First-principles data

## KCm2F8 (C2/m)
DFT-r2SCAN results
Cm spin moment magnitude (with SOC): 5.82 μB
total spin magnetic moment with spin-orbit coupling: 12.63 μB per formula unit

## Ba3Ti2PbO9 (P-3m1), neutral Pb-on-Ti antisite, 30-atom cell
DFT-HSE06 results
theoretical largest spacing between adjacent energy levels near the Fermi level: 3.091 eV
theoretical gap between the highest occupied and lowest unoccupied levels: 3.091 eV

## Ba3Sn2O7 (Cmmm, #65), -0.8% (100) biaxial strain
DFT-r2SCAN results
strain-induced change in total energy: 1.140 meV/atom
mean biaxial stress (tension positive): -1.106 GPa

## a-(Y2O3)0.325(ZrO2)0.397(HfO2)0.278
r²SCAN+rVV10 results
remark: a learned potential made the glass
density ρ: 6.15 g/cm³

## GdScSi (I4/mmm, #139)
PBEsol+SOC results
net spin moment: 2.60 μB per atom

## Ag2O(100) (Pn-3m) with an AgInTe2(001) (I-42d) overlayer
r²SCAN+rVV10 results
ideal work of separation (W_sep): 1.30 J m-2
shortest interatomic distance across the interface: 2.04 angstrom
interface dipole potential step ΔV: -0.53 eV

## IrVI6 (P-31m, #162)
r²SCAN+U+rVV10 results
I quadrupolar coupling constant C_Q (absolute value): 965 MHz
max. NQR freq. (I): 257 MHz

## Y2FeCuC (P4/mmm, #123)
DFT-r2SCAN results
atomic volume: 18.0 Å^3/atom

## V2ReS6 (Cm), -0.75% uniaxial strain along [010]
DFT (LDA) results
density of states N(E) averaged over approximately E_F ± 0.2 eV: 0.430 states/eV per atom

## ZrZnAl (P6_3/mmc, #194)
DFT-r2SCAN results
Zn quadrupolar coupling constant C_Q (absolute value): 8.69 MHz
max. NQR freq. (Zn): 2.61 MHz
principal EFG component V_zz at the Al site: 2.12 ×10²¹ V/m²
Al-site field-gradient asymmetry parameter: 0.00
Al quadrupolar coupling constant C_Q (absolute value): 7.51 MHz
max. NQR freq. (Al): 2.25 MHz

## In2Ga2P3As (Pm), +1.5% biaxial strain in the (001) plane
GW (G0W0@PBE) results
theoretical minimum vertical band gap: 0.746 eV

## In3Ga3N2As4 (P3m1, #156)
DFT-PBEsol results
elastic constant C44: 30.31 GPa
ν_H: 0.297
theoretical Vickers hardness (H_v, empirical model): 5.492 GPa
polycrystalline longitudinal elastic wave velocity v_l: 4.650 km/s
shear sound speed (polycrystalline): 2.498 km/s
Debye temperature from elastic constants: 301.3 K

## Ba3Sc2O7 (103) (I4/mmm, #139), top layer O, then Ba
DFT-r2SCAN results
vacuum work function: 4.49 eV

## tetragonal CsAuCl3 perovskite, holes
HSE06 + spin-orbit coupling results
thermopower at 300 K for a doping level of 1e+18 cm⁻³: 487 μV/K
thermopower at 300 K for a doping level of 1e+19 cm⁻³: 293 μV/K
thermopower at 300 K for a doping level of 1e+20 cm⁻³: 125 μV/K
thermopower at 300 K for a doping level of 1e+21 cm⁻³: 31 μV/K

## K2Na2SeTe (P4mm, #99), As_Te center, site fraction 1/8
DFT-r2SCAN results
total magnetic moment per cell: 1 μB

## PbF2 (P4_2/mnm, #136)
DFT-PBEsol results
theoretical energy gap: 3.61 eV
experiment: PbF2 (Fm-3m): band gap 5.84 eV (298 K, reflectance)

## V-phase Sc2AlSi2
DFT-r2SCAN results
avg. Bader charge (Sc): 1.46 e
avg. Bader charge (Al): 1.00 e
avg. Bader charge (Si): -1.96 e

## Ba2AgAu3Ga4 (P-4m2, #115)
DFT-r2SCAN results
density of states at the Fermi energy including spin-orbit interaction: 0.53 per eV per atom

## Ca3Sn2O7 (Cmc2_1, #36)
DFT-r2SCAN results
optical dielectric constant calculated with r2SCAN: 3.73

## NiMoH6 (R-3m, #166)
DFT-r2SCAN results
density of states N(E) averaged over approximately E_F ± 0.2 eV: 0.326 states/eV per atom
Hill shear modulus: 54.11 GPa
modulus of elasticity (Hill average): 145.6 GPa
ν_H: 0.346
polycrystalline longitudinal elastic wave velocity v_l: 6.261 km/s
shear sound speed (polycrystalline): 3.040 km/s

## BaZn2O3 (Immm, #71), Cl_i center
the study of a defect (r²SCAN, against HSE06's band edges) results
ΔH_f of the defect at E_F = E_VBM + E_g/2 in its most favorable growth limit: 5.35 eV

## C7H11NNiO8 (P-1)
DFT-HSE06 results
theoretical smallest direct gap: 3.84 eV

## tetragonal YOF
DFT-r2SCAN results
principal EFG component V_zz at the Y site: -3.03 ×10²¹ V/m²
Y-site field-gradient asymmetry parameter: 0.00
principal EFG component V_zz at the O site: 0.66 ×10²¹ V/m²
O-site field-gradient asymmetry parameter: 0.00
O quadrupolar coupling constant C_Q (absolute value): 0.411 MHz
max. NQR freq. (O): 0.123 MHz

## Co4N (Pm-3m, #221), +3% (111) biaxial strain
DFT-r2SCAN results
density of states N(E) averaged over approximately E_F ± 0.2 eV: 0.875 states/eV per atom
spin polarization near the Fermi level: -77.97 %
largest local magnetic moment (spin contribution): 2.113 μB
strain-induced change in total energy: 16.80 meV/atom
mean biaxial stress (tension positive): 9.105 GPa
experiment: Co4N (Pm-3m): ordered moment 1.75 μB (film, for Co, 17 K, polarised neutron reflectivity at 0.5 T)

## InScN2 (P3m1)
DFT-HSE06 results
ΔE_f: -0.88 eV/atom

## BeCN2 (Cm, #8)
r²SCAN+rVV10 results
elastic stiffness constant C44: 204 GPa
elastic stiffness constant C55: 67.4 GPa
elastic stiffness constant C66: 26.2 GPa
elastic stiffness constant C15: -14.0 GPa
elastic stiffness constant C25: -44.8 GPa
elastic stiffness constant C35: -183 GPa

## Sr2FeUO6 (P2_1/c, #14)
r²SCAN+U results
elastic stiffness constant C11: 179 GPa
elastic stiffness constant C12: 85.6 GPa
elastic stiffness constant C13: 95.1 GPa
elastic stiffness constant C22: 153 GPa
elastic stiffness constant C23: 89.6 GPa
elastic stiffness constant C33: 214 GPa

## half-Heusler LiInSn, holes
r²SCAN + spin-orbit coupling results
remark: The undoped crystal's own electrons and holes change the coefficient by 10 μV/K or more up to 10²⁰ per cm³ at 300 K, up to 10²⁰ at 600 K and up to 10²⁰ at 900 K, and the second set's often at heavier doping and lower temperature too. Those values, of which some even have their sign reversed, hang on the overlap, and on giving electrons and holes the same relaxation time. r2SCAN can close a real gap. HSE06 gives these bands no gap
thermopower at 600 K for a doping level of 1e+18 cm⁻³: -30 μV/K
thermopower at 600 K for a doping level of 1e+19 cm⁻³: -27 μV/K
thermopower at 600 K for a doping level of 1e+20 cm⁻³: 2 μV/K
thermopower at 600 K for a doping level of 1e+21 cm⁻³: 39 μV/K

## K3Y2UTe6 (C2/m, #12)
DFT-HSE06 results
theoretical smallest direct gap: 1.41 eV

## Mg3Pt2Sn2 (R-3m, #166)
DFT-HSE06 results
theoretical energy gap: 0.00 eV

## RbCuBr2F (P2_1/m, #11)
r²SCAN+rVV10 results
hole effective mass along the b axis: 1.0 m0
hole effective mass along c: 22 m0

## SrAu8Bi3 (R3m, #160)
DFT-r2SCAN results
spectral width of the hyperbolic regime: 0.00 eV
interband ε_2 averaged over 800–2500 nm: 41